Calculated properties

Calculations on chalcopyrite-type LiPN₂(001) surface with r²SCAN (remark: may be polar) yield an E_surf of 2.61 J/m^2. With r²SCAN, we obtain for Al₂FeMn [Pmmm, no. 47] a formation energy of -0.26 eV per atom. With r²SCAN, we obtain for the (01-12) surface of delafossite CuRhO2 [R-3m] (ending in O over CuRh) an E_surf of 1.16 J/m^2. With r2SCAN with HSE06 band edges, we obtain for the B_Si defect in FeSi₂ [Cmce, no. 64] (16g site at (0.13, 0.04, 0.73), under growth conditions most favorable to the defect) (remark: further charges may be stable) a formation energy at the VBM for charge state 0 of 1.52 eV and a formation energy at the VBM for charge state -1 of 1.81 eV. With r2SCAN+rVV10, we obtain for Ba3P4 [Fdd2] an elastic constant C44 of 22.6 GPa, an elastic constant C55 of 19.5 GPa and an elastic constant C66 of 26.4 GPa. With r²SCAN, we obtain for a-B₀.₅₂Si₀.₄₈O₁.₇₄ (remark: a learned potential made the glass) a static dielectric constant of 3.67. Calculations on Pd₁₂P₂H₅ [P4mm, no. 99] with PBEsol with the coupling to phonons yield a linear specific heat coefficient of 19.92 mJ/(mol K²). Calculations on ZrZn₂F₈ [C2/m, no. 12] with r²SCAN yield a constant-volume specific heat capacity at 298 K of 0.627 J/g·K. Calculations on Nb₂CaO₆ [C2/m, no. 12] (+1% biaxial strain in (001), no Poisson relaxation) with r²SCAN yield a lowest Γ-point phonon frequency excluding acoustic modes (imaginary reported as negative) of 136.9 1/cm, a direction-averaged optical dielectric constant of 3.935 and a long-wavelength refractive index n_∞ averaged over polarisation directions of 1.984. Experiment gives unstrained Nb2CaO6 (Pbcn) a refractive index of 2.1 (along b, immersion in S-Se melts). With r2SCAN+U, we obtain for NiCa₄O₆ [R3̄c, no. 167] an electron effective mass m* of 2.70 m₀. Calculations on K2Pd3S4 [Fddd] (at 300 K) with r²SCAN yield a percentage ratio of third-order to harmonic forces under classical thermal sampling of 22, a percentage of the inverse lifetime of heat-carrying phonons due to four-phonon collisions of 22 and a percentage of lattice thermal conductivity from wave-like tunnelling of 12. Calculations on O on I's site in Ba3S4I2 [C2/c] (in equilibrium with the phases into which the crystal would decompose) with r2SCAN+rVV10 with HSE06 band edges (remark: further charges may be stable) yield a formation energy at the VBM for charge state +1 of 3.40 eV, a formation energy at the VBM for charge state 0 of 3.21 eV and a formation energy at the VBM for charge state -1 of 4.04 eV. Calculations on NbRh₃Ba₄O₁₂ [R3̄m, no. 166] with r²SCAN yield an unscreened Drude ħω_p of 0.17 eV, a lowest plasmon energy of 1.55 eV, an optical transparency window width ΔE above the plasmon of 1.20 eV, a solar absorptance at zero transmittance of 76 %, a visible transmittance T_vis at a film thickness of 10 nm of 86 % and a width of the energy range where the principal components of Re ε differ in sign of 0.22 eV. Calculations on ordered Sr₂.₅Ca₀.₅Sb₂ [C2/m, no. 12] with r2SCAN+rVV10 yield an EFG V_zz (Ca) of 4.52 ×10²¹ V/m², a quadrupole asymmetry parameter for calcium of 0.38, an unsigned quadrupole coupling constant (QCC) of Ca of 4.46 MHz and a highest Ca NQR frequency of 0.942 MHz. Calculations on C₆Cl₈O₄ [P1̄, no. 2] (3 GPa) with LDA yield a theoretical E_gap of 1.81 eV. With PET-OMat-S (machine-learned potential), we obtain for Co₂RuGeSi₂ [P4mm, no. 99] a formation energy of -0.33 eV per atom. Calculations on BaZn₃B₂O₆F₂ [P3̄, no. 147] with r²SCAN yield an average on-site force constant of Ba of 74 N/m, an average on-site force constant of Zn of 184 N/m, an average on-site force constant of B of 621 N/m, an average on-site force constant of O of 336 N/m and an average on-site force constant of F of 78 N/m. Calculations on AuS₂Cl [C222₁, no. 20] (uniaxial strain ε = +0.5% along [100]) with rev-vdW-DF2 yield a theoretical E_gap of 1.02 eV. With r²SCAN, we obtain for SnGaPtCa [Cmc2₁, no. 36] a N(E_F) with SOC of 0.27 per eV per atom. With r²SCAN, we obtain for Y2Rh3Ge [P63/mmc] an interband ε_2 at 3 eV of 15 and an interband ε_2 at 5 eV of 8.0. With r2SCAN shifted to the HSE06 gap, we obtain for SrNaAsO₄ [Pnma, no. 62] a long-wavelength index of refraction of 1.62, a high-frequency dielectric constant ε_∞ of 2.63, a refractive index at a wavelength of 589 nm of 1.64, a long-wavelength Δn of 0.022, a birefringence at a wavelength of 589 nm of 0.023 and an Abbe number (ν_d) of 54. With r²SCAN, we obtain for PtNa₂H₄ [I4/mmm, no. 139] an unsigned quadrupole coupling constant (QCC) of H of 0.082 MHz and a highest H NQR frequency of 0.061 MHz. Calculations on HfSi₂GeO₈ [Cmm2, no. 35] with HSE06 yield a theoretical E_gap of 4.65 eV. Calculations on KMoP2O7 [P21/c] with r2SCAN+U and HSE06 yield a static ε_r of 6.4. Calculations on GaCo₂Nb₂Sb [I4̄2d, no. 122] with LDA (remark: doubtful: it includes the strain energy of another functional's geometry) yield a formation energy of -0.49 eV per atom. Calculations on fcc Cu(111) on top of γ-Ca₂GeO₄(100) with r2SCAN+rVV10 yield a shortest interfacial contact distance of 2.28 Å and an interface dipole Δ of 2.73 eV. With r²SCAN, we obtain for LaScSi [I4/mmm] a theoretical density of 4.57 g/cm^3, a decomposition energy (negative if stable) of -28 meV/atom, a cohesive energy of 4.91 eV per atom and a density of states at the Fermi level of 0.55 per eV per atom. With PET-OMat-S (machine-learned potential), we obtain for Bi₄Ni₄Ce₃La [P4̄3m, no. 215] a Hill-averaged shear modulus G_H of 35.95 GPa, a Young's modulus (Voigt–Reuss–Hill average) of 92.55 GPa, a highest Γ-point phonon frequency of the simulation cell of 150.0 1/cm, an E_mix (ref. LaNiBi and CeNiBi, both F4̄3m) of -2.669 meV/atom, a ν_VRH of 0.287 and an aggregate compressional wave velocity V_P of 3.607 km/s. With PET-OMAD-S+D3(BJ) (machine-learned potential), we obtain for Li₂NaBN₂ [I4/mmm, no. 139] a formation energy of -0.87 eV per atom. With PBEsol, we obtain for Cu₂Pt₃Ca [P6/mmm, no. 191] a lowest Γ-point phonon frequency excluding acoustic modes (imaginary reported as negative) of 45.95 1/cm. With HSE06, we obtain for Sn₆InCu [R3̄, no. 148] a cell volume per atom of 26.0 A^3/atom. With r2SCAN+rVV10, we obtain for YbCsSe₂ [P6₃/mmc, no. 194] a plasma energy ħω_p of 1.17 eV, an rms Fermi velocity ⟨v_F²⟩^(1/2) of 1.33 ×10⁵ m/s, a product of resistivity and mean free path of 71.4 ×10⁻¹⁶ Ω m², a ħω_p,min of 0.14 eV, a max. plasma freq. of 1.43 eV and a product of resistivity and electron mean free path along the most favourable axis of 48.1 ×10⁻¹⁶ Ω m².